Calculated properties

[DFT (r2SCAN)] Fe0.77Zr0.11Si0.12 glass (remark: a learned potential made the glass): harmonic heat capacity (100 K) = 0.236 J/(g K), harmonic heat capacity (150 K) = 0.320 J/(g K), harmonic heat capacity (200 K) = 0.364 J/(g K), harmonic heat capacity (250 K) = 0.389 J/(g K), harmonic heat capacity (300 K) = 0.404 J/(g K), harmonic heat capacity (400 K) = 0.420 J/(g K)
[r2SCAN+U] Ni0.25Cu0.75Nb2O6 (Pbcn), statistically disordered mixed crystal: mixing energy = 0.1 meV/atom, interaction parameter = 0.003 eV per shared site, net spin moment = 0.14 μB/atom, density = 5.61 g/cm³, volume above Vegard's law = 0.2 %
[DFT (r2SCAN)] CsLiSO3·2H2O (Cm) (remark: signs depend on the cell's orientation): second-harmonic coefficient (d11) = -1.20 pm/V, second-harmonic coefficient (d12) = 0.93 pm/V, second-harmonic coefficient (d32) = 0.61 pm/V, second-harmonic coefficient (d31) = -0.44 pm/V, second-harmonic coefficient (d13) = -0.10 pm/V, second-harmonic coefficient (d33) = 0.02 pm/V
[BLYP] Ge1 P4 Rb4 S12 (C2/c): volume = 34.5 Å³/atom [measured: volume 27.35 Å³/atom (293 K, diffraction)]
[r2SCAN and r2SCAN+rVV10] MgInAlSe4 (I-4) (remark: signs depend on the cell's orientation): ions' part of the Pockels coefficient (r41) = -0.94 pm/V, ions' part of the Pockels coefficient (r63) = -0.11 pm/V, ions' part of the Pockels coefficient (r51) = -0.08 pm/V, ions' part of the Pockels coefficient (r13) = 0.21 pm/V
[DFT (r2SCAN)] Ba2YCu4O8 (Y124): percent change of axes for 1 percent of volume (a) = 0.10, percent change of axes for 1 percent of volume (b) = 0.54, percent change of axes for 1 percent of volume (c) = 0.36
[DFT (r2SCAN)] Al2 Mn1 Y6 (P-62m): site moments (Mn) = 4.00 μB, site moments (Al) = 0.08 μB
[DFT (r2SCAN)] Sc8Hf (I4/mmm): electrons per atom (filled shells, Sc 3d) = 1.8, band centre from the Fermi level (filled shells, Sc 3d) = -0.86 eV, electrons per atom (filled shells, Hf 5d) = 3.3, band centre from the Fermi level (filled shells, Hf 5d) = -0.89 eV
[DFT (r2SCAN)] Pt2 Rh1 Zn8 (Immm): states at the Fermi level per eV per atom of its element (Rh 4d) = 0.52, states at the Fermi level per eV per atom of its element (Pt 5d) = 0.20, states at the Fermi level per eV per atom of its element (Zn 3d) = 0.007
[hybrid DFT (HSE06)] orthorhombic BaBr2 (Pnma): calculated least direct gap = 5.34 eV, calculated band gap with spin-orbit coupling = 5.16 eV, calculated least direct gap with spin-orbit coupling = 5.16 eV
[EV93] C6H5IN2 (P-1) (remark: doubtful): hole mass (harmonic mean over directions) = 3.873 m_e
[r2SCAN+rVV10] Cr2 Mg1 Te4 (Fd-3m): mean phonon frequency (Mg) = 232 cm-1, mean phonon frequency (Cr) = 206 cm-1, mean phonon frequency (Te) = 110 cm-1
[PBEsol+DMFT at 600 K with a fixed double counting, paramagnetic] In2 S8 Ti1 Zr3 (R-3m), double counting: fixed, bands: pbesol, kelvin: 600: paramagnet's gap by DMFT = 0.0 eV, mass enhancement by DMFT = 1.40, electronic heat capacity coefficient γ by DMFT, per formula unit = 23.9 mJ/(mol K²), paramagnet's largest lasting local moment along one axis by DMFT = 0.60 μB, largest instantaneous local moment along one axis by DMFT = 1.58 μB
[r2SCAN with HSE06 band edges] Ca6 K2 O15 Si4 (P2/c), missing calcium atom (v_Ca), site 2e at 0 0.7 0.25 (remark: further charges may be stable): zero phonon line (electron capture at charge -1) = 4.77 eV, relaxation energy (electron capture at charge -1) = 1.38 eV, mean phonon energy (electron capture at charge -1) = 69 meV, lower bound on the Huang Rhys factor (electron capture at charge -1) = 19.9, classical barrier to nonradiative capture (electron capture at charge -1) = 2.07 eV, emission peak if radiative (electron capture at charge -1) = 3.39 eV
[DFT (r2SCAN)] Tutton salt Rb2Mg(SO4)2·6H2O: energy above hull = 0.0 meV/atom, cohesive energy = 3.98 eV/atom, density = 2.41 g/cm³ [measured: density 2.386 g/cm³ (monoclinic, 293 K)]
[r2SCAN+rVV10] BaSrCu2Sb2 (P-3m1): mean Bader basin volume (Ba) = 27.8 Å³, mean Bader basin volume (Sr) = 19.6 Å³, mean Bader basin volume (Cu) = 20.3 Å³, mean Bader basin volume (Sb) = 37.4 Å³
[HSE06 + spin-orbit coupling] Sc1 Se3 Sn1 (Cmc2_1): undoped Seebeck coefficient with scattering by density of states (300 K) = -3 μV/K, undoped Seebeck coefficient with scattering by density of states (600 K) = -5 μV/K, undoped Seebeck coefficient with scattering by density of states (900 K) = -7 μV/K
[DFT (r2SCAN)] wurtzite ZnO (P6_3mc): formation energy = -1.64 eV/atom [measured: formation enthalpy -350.5 kJ/mol (hexagonal, 298 K)]
[r2SCAN+U] Mg14 O16 Ti1 V1 (Pmmm): mean Bader basin volume (Mg) = 4.5 Å³, mean Bader basin volume (Ti) = 9.5 Å³, mean Bader basin volume (V) = 9.3 Å³, mean Bader basin volume (O) = 13.9 Å³
[DFT (r2SCAN)] La1 Nb1 O1 P1 (P4/nmm): states at the Fermi level = 0.47 per eV per atom
[DFT (r2SCAN)] Cu2 Ge1 Si1 Sr1 (I4mm): unscreened plasma energy of free electrons = 5.85 eV, least unscreened plasma energy over polarisations = 5.39 eV, lowest plasmon = 14.25 eV, sunlight absorbed by an opaque piece = 44 %, daylight through a 10 nm film = 41 %, width of hyperbolic range = 0.00 eV
[PBEsol ΔSCF, scaled to measurement] Ba2SrH4(CN2) (P4/mbm): estimated energy of Ce³⁺'s lowest 4f-5d absorption = 2.09 eV
[r2SCAN+rVV10 and r2SCAN] Se5 Sn1 Sr4 (I4): strongest infrared line = 145 cm-1, strongest infrared line's intensity = 557 km/mol, total infrared intensity = 2372 km/mol, highest polar longitudinal frequency = 201 cm-1
[r2SCAN+U shifted to the HSE06 gap] Ac1 Fe2 O6 Y1 (Cm): onset of direct absorption at 1 per μm = 3.66 eV, calculated onset above band gap = 0.07 eV, onset of direct absorption at 10 per μm = 3.99 eV, direct absorption at 589 nm = 0.00 per μm, efficiency of an ideal solar cell 0.5 μm thick by direct absorption = 0.7 %
[r2SCAN+U+rVV10] Bi1 Cl6 Cr1 Rb1 (C2): electron mass (at 17° from [101]) = 3.4 m_e, electron mass (along b) = 5.2 m_e, electron mass (at 17° from [10−1]) = 9.3 m_e
[hybrid DFT (HSE06)] Bi3 In1 O6 (R-3), iron dopant on an indium site (Fe_In), site 3a at 0 0 0: transition level above valence band (+2/+1) = 0.14 eV, transition level below conduction band (+2/+1) = 3.25 eV, transition level above valence band (+1/0) = 0.32 eV, transition level below conduction band (+1/0) = 3.06 eV, transition level above valence band (0/-1) = 2.13 eV, transition level below conduction band (0/-1) = 1.25 eV
[DFT (r2SCAN)] Hf1 O3 Zn1 (R-3): electron effective mass = 0.42 m_e
[r2SCAN+U] Cr1 Cs1 O7 V2 (P2/c): Curie temperature = 13 K, mean field temperature = 26 K, Curie Weiss temperature = 26 K, magnon bandwidth = 7.2 meV
[r2SCAN with HSE06 band edges] Na6CdCl8 (Fm-3m), Na vacancy (remark: further charges may be stable): transition level above valence band (0/-1) = 1.69 eV, transition level below conduction band (0/-1) = 3.91 eV
[r2SCAN+rVV10] C24H20Cl2O2 (P-1): formation energy = -0.11 eV/atom
[DFT (r2SCAN)] langasite-type La3Zn3Ge2SbO14: quadrupole coupling size (Zn) = 20.5 MHz, highest NQR line (Zn) = 6.10 MHz, field gradient Vzz (Ge) = -4.24 ×10²¹ V/m², field gradient's asymmetry (Ge) = 0.00, quadrupole coupling size (Ge) = 20.1 MHz, highest NQR line (Ge) = 3.35 MHz
[r2SCAN+rVV10] CaZnTeS (R3m): formation energy = -1.30 eV/atom